DFT results

monoclinic Cl6CuK2V (C2, no. 5); r2SCAN+U+rVV10; volume 23 Å³ per atom
tetragonal AuSn3Te2 (I4/mmm, no. 139); r2SCAN+rVV10; states at the Fermi level 0.35 per eV per atom
Ba2EuReO6 (I4/m); r²SCAN; states at Fermi level with spin-orbit coupling 0.50 per eV per atom
cubic LaPd3S4 (Pm-3n, no. 223); r²SCAN; shear modulus 35.8 GPa; Young's modulus 96.7 GPa; Poisson ratio 0.35; density 6.28 g/cm³; hydrostatic bulk modulus 108 GPa; universal anisotropy index 0.01
trigonal Pt4S7Se3Sn (P3m1, no. 156), at 6 GPa; rev-vdW-DF2; density of states within about 0.4 eV of the Fermi level 0.187 states/eV per atom
orthorhombic F3HTl2 (Immm, no. 71); rev-vdW-DF2; formation energy -1.8 eV per atom
rhombohedral Mg9Si5 (R-3c, no. 167); HSE; computed band gap 0.5 eV
orthorhombic Ag5As (Amm2, no. 38); r²SCAN; resistivity times mean free path along worst axis 17.2 ×10⁻¹⁶ Ω m²
pseudocubic P4Si3 (P-43m, no. 215); r²SCAN; electron effective mass 0.47 electron masses
Ca5InSi2 (Fmmm), neutral In-on-Si antisite, 32-atom cell; r²SCAN (remark: doubtful: the average over energy may be far from the value at the Fermi level itself, and can even change the other way); density of states within about 0.4 eV of the Fermi level 0.585 states/eV per atom
rhombohedral AlNTi2 (R3m, no. 160); r²SCAN; rms displacement along one axis at 298 K (Ti) 0.054 Å; rms displacement along one axis at 298 K (Al) 0.079 Å; rms displacement along one axis at 298 K (N) 0.060 Å
zinc-blende magnesium telluride; HSEsol; computed least direct gap 3.25 eV; computed band gap with spin-orbit coupling 2.96 eV; density 3.80 g/cm³; energy above competing phases -473 meV/atom; vs experimental value: band gap 3.6 eV, band gap 3.67 eV (2 K); MgTe (wurtzite, P63mc): density 3.85 g/cm³
monoclinic AcCsS4Sn (P2_1/m, no. 11); r2SCAN+rVV10 shifted to the HSE06 gap; refractive index at 589 nm (at 35° from c) 2.19; refractive index at 589 nm (along b) 2.23; refractive index at 589 nm (at 17° from a) 2.28
monoclinic C6H14ClNO5 (P2_1, no. 4); r2SCAN+rVV10; electrons per atom (filled shells, C 2p) 2.6; band centre from the valence band top (filled shells, C 2p) -5.32 eV; electrons per atom (filled shells, H 1s) 0.6; band centre from the valence band top (filled shells, H 1s) -5.66 eV; electrons per atom (filled shells, O 2p) 4.7; band centre from the valence band top (filled shells, O 2p) -3.52 eV
orthorhombic AuRbSe2Zn (Cmme, no. 67); r2SCAN+rVV10; volume 27 Å³ per atom
cubic mercury telluride (F-43m, no. 216); r2SCAN + spin-orbit coupling (remark: The undoped crystal's own electrons and holes change the coefficient by 10 μV/K or more up to 10¹⁹ per cm³ at 300 K, up to 10¹⁹ at 600 K and up to 10²⁰ at 900 K, and the second set's often at heavier doping and lower temperature too. Those values, of which some even have their sign reversed, hang on the gap, and on giving electrons and holes the same relaxation time. r2SCAN can close a real gap. HSE06 gives these bands no gap); undoped carriers of each sign (300 K) 2.4e+18 per cm³; undoped carriers of each sign (600 K) 7.3e+18 per cm³; undoped carriers of each sign (900 K) 1.5e+19 per cm³
monoclinic AlO12Pu3Rb2 (C2/m, no. 12); r2SCAN+U; formation energy -2.5 eV per atom
tetragonal BaFe2O6Sr (P4/mmm, no. 123); HSE12s; largest spin moment on one atom 3.983 μB
orthorhombic Pd3Si2Sr (Imma, no. 74); r²SCAN; unscreened plasma energy of free electrons 3.50 eV; least unscreened plasma energy over polarisations 3.13 eV; lowest plasmon 13.94 eV; sunlight absorbed by an opaque piece 48 %; daylight through a 10 nm film 31 %; width of hyperbolic range 0.00 eV
monoclinic Cu2GeS3TeZn (Cm, no. 8), at 300 K; r²SCAN; cubic forces at classical thermal displacements percent of harmonic 21; four phonon percent of heat carrying phonons scattering 14; tunnelling percent of conductivity 2
orthorhombic GeMn2 (Pnma, no. 62); r²SCAN; resistivity times mean free path along worst axis 24.8 ×10⁻¹⁶ Ω m²
trigonal Ga6NP5 (P3m1, no. 156), -1% biaxial strain in the (0001) plane; PET-OMat-S (machine-learned potential); volume 19 Å³ per atom
o-lithium borohydride; r2SCAN+rVV10; cohesive energy 3.25 eV per atom
tetragonal Ag2Ni5Sn (I4/mmm, no. 139); GGA-PBEsol; lowest optical phonon at the zone centre (negative if imaginary) 106.0 cm⁻¹